Simulation summary

compound & symmetry & system & theory & remark & highest zone-center phonon frequency [cm-1] & lab value \\
\hline
(C4H10N2)(C6H6O2) & P-1 & - & r2SCAN+rVV10 & without LO-TO splitting & 3445 & - \\
trigonal La2Au & P-3m1 & in the unit cell of La2Ir & HSE & without LO-TO splitting & 98 & - \\
monoclinic Eu5Ru2O12 & C2/m & - & r²SCAN & without LO-TO splitting & 664 & - \\
hexagonal Ge2Sb2Te5 & P-3m1 & - & r2SCAN+rVV10 & has imaginary modes; without LO-TO splitting & 173 & Ge2Sb2Te5 (alloy, P-3m1): highest zone-centre phonon 173.4 cm⁻¹ (Raman scattering at 633 nm) \\